Crystal  Space group  Functional  Result  expt.
Sr5(PO4)3Br  P63/m  DFT (r2SCAN)  calculated least direct gap 5.91 eV  -
LiAlGe  I41md  PBE+D3(BJ)  volume 20.1 Å³/atom  LiAlGe (F-43m): volume 17.81 Å³/atom (293 K, diffraction)
Be3Li2Si  P63/mmc  DFT (r2SCAN)  net moment 0.00 μB/atom  -
AcFe2P2  I4/mmm  r2SCAN+rVV10  energy of formation -0.88 eV/atom  -